First-principles data

| Compound | Symmetry | System | Theory | Atomic volume [Å^3/atom] | experiment |
|---|---|---|---|---|---|
| PdK2H4 | I4/mmm | - | DFT-r2SCAN | 18.5 | - |
| L12 ScGa3 | Pm-3m | - | optB88-vdW | 17.7 | volume = 17.17 Å³/atom (diffraction) |
| In2Ga2P3F3 | R3 | - | PET-MAD-S 1.6 (machine-learned potential) | 20.5 | - |
| rock-salt lanthanum phosphide | Fm-3m | at 6 gigapascals | DFT (LDA) | 24.7 | LaP (Fm-3m) at ambient pressure: volume = 27.18 Å³/atom (diffraction) |
| In3GaO6 | R3 | -1% biaxial strain in the (0001) plane | PET-OMat-S (machine-learned potential) | 12.3 | - |
| Cd2OCl2 | Fddd | - | r2SCAN+rVV10 | 20.5 | - |
| SnGe4Si | I-4m2 | - | DFT-PBEsol | 24.2 | - |
| CaC2O5 | Fdd2 | - | DFT-r2SCAN | 11.2 | - |
| Li2Mn2O5 | P-1 | - | DFT-r2SCAN | 9.0 | - |
| TiSi2 (titanium disilicide) | I4/mmm | - | rev-vdW-DF2 | 14.2 | TiSi2 (Fddd): volume = 14.14 Å³/atom (diffraction) |
| Al2Os | P6_222 | ISPIN = 1 | DFT-PBE | 14.1 | - |
| Ag (silver) | - | ε_biax = -2% in the (001) plane | EAM (force field) | 16.9 | unstrained Ag (Fm-3m): volume = 17.06 Å³/atom (diffraction) |
| Cu4KGe2 | R-3m | - | DFT-r2SCAN | 18.0 | - |
| W2V2Ba6O17 | P6_3/mmc | - | DFT-r2SCAN | 15.4 | - |
| CdMgTe2 | R3m | - | DFT-PBEsol | 33.8 | - |
| InAg2Hf | Fm-3m | - | DFT (LDA) | 17.9 | - |
| BaSi3P2Se4 | P2_1 | - | r2SCAN+rVV10 | 24.7 | - |
| Sn(SeO3)2 (tin(IV) selenite) | P2_1/c | - | DFT-r2SCAN | 15.0 | - |
| TiTa3C2 | P3m1 | - | DFT-r2SCAN | 13.6 | - |
| fluorite-type CoSi2 | Fm-3m | -1% uniaxial strain along [110] | DFT (LDA) | 12.2 | unstrained CoSi2 (Fm-3m): volume = 12.87 Å³/atom (diffraction) |
| Cu2MnSiSe4 | Pmn21 | - | r2SCAN+rVV10 | 21.4 | - |
| Nb3YLa2O12 | C2/c | - | DFT-r2SCAN | 13.4 | - |
| Ca2N (dicalcium nitride) | P-3m1 | - | r2SCAN+rVV10 | 23.8 | Ca2N (R-3m): volume = 24.02 Å³/atom (298 K, diffraction) |
| Ti2C | R-3m | - | DFT-r2SCAN | 13.2 | - |
| GaBP2 | P3m1 | at 1.5 gigapascals | WC | 15.5 | - |
| spinel magnesium indium oxide | Fd-3m | - | DFT-r2SCAN | 12.8 | - |
| PdZn2O3 | P2/m | - | DFT-PBE | 12.6 | - |
| MoNbO2F4 | Imm2 | - | r2SCAN+U | 16.3 | - |
| B2 MgLa | Pm-3m | - | DFT-PBEsol | 29.8 | volume = 31.17 Å³/atom (diffraction) |
| vacancy-ordered double perovskite Cs2TeCl6 | Fm-3m | - | DFT-PBEsol | 31.6 | volume = 31.65 Å³/atom (diffraction) |
| Nb2AsS2 | R3m | - | DFT-r2SCAN | 19.2 | - |
| PtNi3Th4 | Pmc2_1 | - | DFT-r2SCAN | 22.4 | - |